Simulation summary

Within r2SCAN+rVV10, the Mössbauer hyperfine parameters of 121Sb in cerium antimonide (CeSb) (space group #123) is found to have an antimony isomer shift referenced to InSb of 0.44 mm/s, a Sb quadrupole coupling constant of -8.82 mm/s and a principal component of the electric field gradient at the antimony site of 20.1 ×10²¹ V/m².
Within r2SCAN + SOC, K3Na3VCl8 (space group R-3m) is found to have a magnetic anisotropy constant K of 0.0035 MJ/m³, a magnetic anisotropy energy (MAE) of 0.0086 meV per magnetic atom and a spin magnetization of 0.09 T.
Within r2SCAN+D3(BJ)-ATM, a sheet of Ca2HgBr6 (space group C2/m) (2 layers) is found to have a cleavage energy of 0.16 J m-2.
Within r2SCAN, Gd2Te4O11 (space group #15) is found to have an average volume per atom of 14.9 A^3/atom. As measured, it has a volume of 14.67 Å³/atom (diffraction).
Within r2SCAN+U, Na2MnGeF6 (space group #146) is found to have an average volume per atom of 13.6 A^3/atom.
ScFeCo2Sb2 (space group Pmn21) was studied in r2SCAN + SOC, where its spin magnetization equals 0.34 T.
Within r2SCAN+rVV10, Mn3AlB4 (space group #47) (+2% biaxial strain in the (001) plane, other dimensions held) is found to have an electronic DOS in a window of about ±0.2 eV centered on the Fermi energy of 0.493 states/eV per atom, a spin polarisation near the Fermi level of -46.20 % and a maximum spin magnetic moment on a single atom of 2.698 Bohr magnetons.
Within HSE06, interstitial H in amorphous La2Si2O7 (remark: this method failed its lab check; a learned potential made the glass) is found to have a site-to-site spread (1σ) of the (+1/0) transition level above the valence band maximum of 0.43 eV, a site-to-site spread (1σ) of the (0/-1) transition level above the valence band maximum of 0.42 eV and a site-to-site spread (1σ) of the (+1/-1) transition level above the valence band maximum of 0.25 eV.
FeNi3Rh2 (space group #12) was studied in r2SCAN, where its incompressibility equals 217 GPa.
Within r2SCAN, Sc3WC3 (space group Cmcm) is found to have a reflectance at 450 nm of 36 %, a reflectance at 550 nm of 40 %, a reflectance at 633 nm of 42 % and a reflectance at 650 nm of 43 %.
Within r2SCAN, Pb2ZrTiO6 (space group Cc) is found to have a NN Ti–O separation of 1.81 Å, a NN Zr–O separation of 2.01 Å and a NN Pb–O separation of 2.38 Å.
Within r2SCAN+U, Ba3Ce2O5Cl2 (space group #139) is found to have a NN Ce–O separation of 2.27 Å, a NN Ba–O separation of 2.78 Å and a NN Ce–Cl separation of 3.08 Å.
Within r2SCAN+rVV10, kesterite Cu2ZnSiTe4 is found to have an incompressibility of 60 GPa.
Within r2SCAN with HSE06's shift, amorphous Zr0.36Al0.34Hf0.3O1.83 (remark: a learned potential made the glass) is found to have a theoretical Tauc gap energy ET of 5.374 eV and a RI at 633 nm of 2.021.
TaV3Mn4 (space group #47) was studied in r2SCAN, where its real part of the dielectric constant at a wavelength of 633 nm equals 6.7 and its imaginary part of the dielectric function at 633 nm equals 19.
Conduction-band electrons in thallium bismuth telluride (TlBiTe2) (space group #166) was studied in r2SCAN + SOC (remark: The undoped crystal's own electrons and holes change the coefficient by 10 μV/K or more up to 10¹⁹ per cm³ at 300 K, up to 10¹⁹ at 600 K and up to 10²⁰ at 900 K, and the second set's often at heavier doping and lower temperature too. Those values hang on the gap, and on giving electrons and holes the same relaxation time. r2SCAN usually makes a gap too narrow. HSE06 gives these bands a gap of 0.05 eV), where its S (600 K, doping 1e+18 cm⁻³) equals -10 μV K⁻¹, its S (600 K, doping 1e+19 cm⁻³) equals -90 μV K⁻¹, its S (600 K, doping 1e+20 cm⁻³) equals -138 μV K⁻¹ and its S (600 K, doping 1e+21 cm⁻³) equals -58 μV K⁻¹.
Within r2SCAN, MgRh4Ga3 (space group #47) is found to have a D(EF) of 0.18 per eV per atom.
Within r2SCAN, Mg2HfIn4 (space group #65) is found to have a bandgap calculated with spin–orbit coupling (SOC) of 0.00 eV.
Within r2SCAN, Ba4Au3 (space group #12) is found to have an elastic constant C11 of 33.4 GPa, an elastic constant C12 of 14.6 GPa, an elastic constant C13 of 14.1 GPa, an elastic constant C22 of 34.9 GPa, an elastic constant C23 of 16.9 GPa and an elastic constant C33 of 29.7 GPa.
Within r2SCAN+U, La2FeGeO6 (space group #2) is found to have an elastic constant C44 of 65.8 GPa, an elastic constant C55 of 61.1 GPa, an elastic constant C66 of 62.4 GPa, an elastic constant C14 of -9.8 GPa, an elastic constant C15 of -17.9 GPa and an elastic constant C16 of 0.6 GPa.
Mg3Ga2Se6 (space group #146) was studied in HSE06, where its theoretical minimum direct energy gap equals 2.36 eV.
Within r2SCAN, V2WP3 (space group #26) is found to have a DOS(EF) (with SOC) of 0.44 per eV per atom and an E_coh (SOC) of 5.17 eV per atom.
Within r2SCAN and r2SCAN+rVV10, SnGeOF2 (space group C2/m) is found to have a high-frequency dielectric constant ε∞ of 3.99, an ionic part of the relative permittivity of 8.20, a real part of the refractive index of 2.00, a Δn of 0.155, a below-bandgap Fresnel reflectance of 0.111 and an electronic polarizability of 10.2 Å³ per formula unit.
manganese monoboride (MnB) (space group #141) was studied in r2SCAN, where its D(EF) equals 0.29 per eV per atom.
Within r2SCAN, KF4 (space group #127) is found to have an electron effective mass in the ab plane of 5.2 m_e and a c-axis electron effective mass of 0.79 m_e.
PtAlCrO6 (space group P42nm) (at 600 K) was studied in r2SCAN (remark: metallic, and in good metals electrons carry most of the heat; the lattice part leaves out scattering by electrons, so may be too high), where its a-axis phonon thermal conductivity κph equals 12 W m-1 K-1, its lattice thermal conductivity along the b axis equals 12 W m-1 K-1 and its lattice part of the thermal conductivity along c equals 15 W m-1 K-1.
calcium diazenide (CaN2) (space group #139) was studied in r2SCAN, where its incompressibility equals 87 GPa. In experiments on it, the bulk modulus is 89 GPa (298 K, synchrotron powder XRD in a diamond-anvil cell).
Sc4Zn2In5 (space group P2/m) was studied in r2SCAN, where its Sc 3d projected DOS at the Fermi level (states/eV per Sc atom) equals 1.11, its Zn 3d projected DOS at the Fermi level (states/eV per Zn atom) equals 0.022, its In 5s projected DOS at the Fermi level (states/eV per In atom) equals 0.033 and its In 5p projected DOS at the Fermi level (states/eV per In atom) equals 0.30.
Within PBEsol, ZrOsIrAl (space group #216) (remark: without LO-TO splitting) is found to have a highest Γ-point phonon frequency of 286 cm⁻¹.
MoCoNi3 (space group #8) was studied in r2SCAN, where its NN Co–Ni separation equals 2.46 Å, its first-neighbor distance r(Ni–Ni) equals 2.50 Å and its NN Mo–Ni separation equals 2.51 Å.
cubic cesium silver bismuth chloride (-0.75% biaxial strain in the (001) plane) was studied in PBEsol, where its electron effective mass m* equals 0.37 m_e.
Within r2SCAN, Rh2CuGe (space group #123) is found to have an E_form of -0.30 eV per atom.